| Compound | Space group | Case | Method | Remark | Calculated band gap [eV] | observed |
|---|---|---|---|---|---|---|
| trigonal Nb$_3$TeICl$_6$ | P3m1, No. 156 | - | r2SCAN+rVV10 | - | 0.89 | - |
| orthorhombic EuAl$_2$AmO$_6$ | Imm2, No. 44 | - | HSE06 | - | 1.02 | - |
| orthorhombic TaNbN$_2$ | Imm2, No. 44 | (001)-plane biaxial strain: -3% | WC | doubtful: the gap is so narrow that the bands may be crossed or inverted | 0.06 | - |
| Sr2MgCu3Ga4 | P-4m2 | - | r²SCAN | - | 0.00 | - |
| SrC2O4·H2O | P-1 | - | GW (G0W0@r2SCAN) | - | 7.49 | - |
| Ba2Tl2O5 | Ima2 | +2.4% biaxial strain in the (001) plane, other dimensions held | r²SCAN | - | 0.00 | - |
| AgMnInS3 | P1 | -1% biaxial strain in the (001) plane | HSE06 | - | 1.75 | - |
| Co2Pt4AuPd | P4mm | - | LDA (VWN) | - | 0.00 | - |
| cubic Ca$_3$PBr$_3$ | Pm$\bar{3}$m, No. 221 | - | PBEsol | - | 1.50 | - |
| CoNi2Al3 | P4/mmm | - | PBEsol | - | 0.00 | - |
| orthorhombic Tl$_5$SrTiVS$_8$ | P2$_1$2$_1$2, No. 18 | - | HSE06 | - | 2.51 | - |
| orthorhombic Ca$_3$Ag$_3$Zn$_2$ | Cmcm, No. 63 | - | r²SCAN | - | 0.00 | - |
| tetragonal Mg$_5$Zr$_4$ | I4/mmm, No. 139 | (110)-plane biaxial strain: +1% | PBEsol | - | 0.00 | - |
| NiRhAs | Pnma | - | HSE06 | - | 0.00 | - |
| cubic Sr$_2$CdTeO$_6$ | Fm$\bar{3}$m, No. 225 | - | HSE06 | - | 3.37 | Sr2CdTeO6 (P21/c): band gap = 3.8 eV (powder, diffuse reflectance) |
| monoclinic CaZn$_3$O$_4$ | Cm, No. 8 | - | PBEsol | - | 1.30 | - |